DFT results

Formula  Space group  Case  Theory  Remark  Result  measured
PdTi2Se6  C2/m, No. 12  -  r2SCAN+rVV10  -  formation enthalpy -0.85 eV per atom  -
Ca3IrC4  C2/m, No. 12  -  r2SCAN meta-GGA  -  elastic tensor component C11 171 GPa; elastic tensor component C12 18.8 GPa; elastic tensor component C13 76.9 GPa; elastic tensor component C22 113 GPa; elastic tensor component C23 47.1 GPa; elastic tensor component C33 115 GPa  -
Pnma SrCO3(100) on I41/a SrAu2O4(110), fit 2  -  -  r2SCAN+rVV10 with HSE06 band edges  -  valence-band edge of SrCO3 above that of SrAu2O4 -1.01 eV; conduction-band edge of SrCO3 above that of SrAu2O4 2.26 eV  -
La2HgThO6  R-3m, No. 166  -  HSE06 hybrid DFT  -  computed band gap 3.40 eV  -
KPt6AgB2  P6/mmm, No. 191  -  r2SCAN meta-GGA  -  reflectance at 450 nm 58 %; reflectance at 550 nm 59 %; reflectance at 633 nm 63 %; reflectance at 650 nm 64 %  -
Ge3Se2Te  P21/m  -  DFT (PBEsol)  doubtful: the cell's symmetry or starting geometry may have kept it from a lower structure  lowest ω_opt(Γ) (< 0 if imaginary) -88.34 cm^-1  -
Sr4GeP4  P-43n  -  r2SCAN+rVV10 and r2SCAN  -  largest squared electromechanical coupling factor for thickness-shear vibration 0.1 %; maximum effective transverse piezoelectric stress constant of a clamped thin film 0.08 C/m²; maximum piezoelectric energy-harvesting figure of merit (FOM) 0.04 GPa  -
CaGaGe  P6_3/mmc, No. 194  -  HSE06 + SOC  -  S (undoped, τ ∝ 1/DOS, 300 K) 22 μV K⁻¹; S (undoped, τ ∝ 1/DOS, 900 K) 19 μV K⁻¹  -
perovskite YVO3  Pnma, No. 62  -  HISS  doubtful  computed max. energy gap near EF 3.792 eV  band gap 1.5 eV (orthorhombic perovskite, G-type spin and C-type orbital order, single crystal, 10 K, reflectivity with Kramers-Kronig analysis)
Rb2AgAsS4  Fddd, No. 70  -  r2SCAN+rVV10  -  me* 0.64 m0  -
MoFe6Al5  Immm  -  r2SCAN meta-GGA  metallic, and in good metals electrons carry most of the heat  ratio of bulk modulus to shear modulus 1.70; vl 5.94 km s⁻¹; transverse wave speed cT 3.41 km s⁻¹; vm 3.79 km s⁻¹; Debye temperature TD 484 K; amorphous limit of the lattice thermal conductivity 1.3 W m-1 K-1  -
zinc-blende copper(I) fluoride  -  -  r2SCAN0  -  computed band gap 1.36 eV  -
Ba2ZnSbN  P2_1/m, No. 11  -  r2SCAN+rVV10  without LO-TO splitting  highest-frequency Γ mode without LO–TO splitting 566 cm^-1  -
AgPaO3  R-3c, No. 167  neutral missing oxygen atom  r2SCAN meta-GGA  -  ΔM_tot per vacancy 0.00 μ_B  -
Na14Mg2O9  P-3, No. 147  -  HSE06 hybrid DFT  -  computed min. direct gap 3.47 eV; computed Eg (with SOC) 3.45 eV  -
Sm3SbO3  C2/m, No. 12  -  r2SCAN shifted to the HSE06 gap  4f levels left out  computed absorption onset relative to the band gap 0.53 eV; photon energy at which the direct absorption coefficient reaches 10 μm⁻¹ 1.67 eV; coefficient of direct absorption for 589 nm light 14 per μm; ideal solar cell efficiency for a 0.5 μm thick absorber with direct absorption only 18.7 %  -
NaI·2H2O  P-1, No. 2  conduction electrons  HSE06 + SOC  -  S at carrier concentration 1e+18 cm⁻³ and T = 900 K -515 μV K⁻¹; S at carrier concentration 1e+19 cm⁻³ and T = 900 K -319 μV K⁻¹; S at carrier concentration 1e+20 cm⁻³ and T = 900 K -141 μV K⁻¹  -
(102)-oriented LaInO surface  P4/nmm, No. 129  -  r2SCAN+rVV10  -  work function 2.87 eV  -
CaBiO3  Pnma, No. 62  -  r2SCAN meta-GGA  -  resistivity–mean free path product along the worst axis 504 ×10⁻¹⁶ Ω m²  -
KYCu2O4  P4/mmm  at 300 K  r2SCAN meta-GGA  -  single-grain lattice thermal conductivity κl (a axis, 100 nm grain) 8.4 W m-1 K-1; phonon thermal conductivity in the b direction inside one 100 nm grain 8.4 W m-1 K-1; intragrain lattice thermal conductivity along c for a grain size of 100 nm 1.7 W m-1 K-1  -
FeTh2Se5  C2/c, No. 15  -  r2SCAN meta-GGA  -  average volume of iron atoms by Bader partitioning 12.2 Å³; average volume of thorium atoms by Bader partitioning 21.1 Å³; average volume of selenium atoms by Bader partitioning 28.6 Å³  -
ordered Na0.5Li0.5SnBr3  R3, No. 146  -  r2SCAN+rVV10 shifted to the HSE06 gap  -  ordinary refractive index at 589 nm 2.23; n (E ∥ c, λ = 589 nm) 2.20  -
Sc2GeTe4  C2/m, No. 12  -  r2SCAN + SOC  The undoped crystal's own electrons and holes change the coefficient by 10 μV/K or more up to 10¹⁹ per cm³ at 600 K and up to 10²⁰ at 900 K, and the second set's often at heavier doping and lower temperature too. Those values, of which some even have their sign reversed, hang on the gap, and on giving electrons and holes the same relaxation time. r2SCAN usually makes a gap too narrow. HSE06 gives these bands a gap of 0.66 eV  smallest eigenvalue of the σ/τ tensor at zero doping and 300 K 0.0019 ×10¹⁸ per Ω m s; smallest eigenvalue of the σ/τ tensor at zero doping and 600 K 0.21 ×10¹⁸ per Ω m s; smallest eigenvalue of the σ/τ tensor at zero doping and 900 K 1.2 ×10¹⁸ per Ω m s  -
platinum(111)–rock salt-structured lithium chloride (110) interface  -  -  r2SCAN+rVV10 with HSE06 band edges  -  ΦBn 4.63 eV  -
Fd-3m MgAl2O4(100) on P-4m2 AlInAs2(112) [zincblende (110)], fit 4  -  -  r2SCAN+rVV10  -  shortest distance across the interface 1.78 Å  -
rock-salt potassium fluoride  -  fluorine diffusion via vacancies, charge state +1  CCSD(T) embedded in RPA+  -  Em (shortest jump, 3.76 Å) 0.73 eV  -
Mg8PdIn2  Immm, No. 71  -  r2SCAN meta-GGA  -  4d orbital population per Pd atom (occupied states) 9.7; Pd 4d-band center vs. EF (occupied states) -3.46 eV; 5s orbital population per In atom (occupied states) 1.7; In 5s-band center vs. EF (occupied states) -5.86 eV; 5p orbital population per In atom (occupied states) 3.9; In 5p-band center vs. EF (occupied states) -2.48 eV  -
Ca2GaSn4  I4/mmm, No. 139  119Sn Mössbauer resonance  r2SCAN meta-GGA  -  Sn Mössbauer isomer shift with respect to CaSnO3 or SnO2 2.31 mm/s; Sn quadrupole splitting 1.24 mm/s; EFG tensor eigenvalue Vzz for Sn 12.9 ×10²¹ V/m²; asymmetry parameter η of the Sn EFG tensor 1  -
rock-salt EuTe  Fm-3m  -  r2SCAN+rVV10  -  slope of ln(magnetic moment) vs. ln(volume) 0.00; K 37.5 GPa  bulk modulus 40 GPa
Ba3Lu4O9  R32, No. 155  -  MS0  doubtful: it includes the strain energy of another functional's geometry  formation enthalpy -3.39 eV per atom  -
C2H6Ag2N12  C2/c, No. 15  -  HSE06 + SOC  The electrons are so heavy that they may hop rather than move in bands, which the calculation assumes  S (undoped, τ ∝ 1/DOS, 900 K) 922 μV K⁻¹  -
BaNi2Al  P2_1/m, No. 11  -  r2SCAN meta-GGA  -  formation enthalpy -0.32 eV per atom  -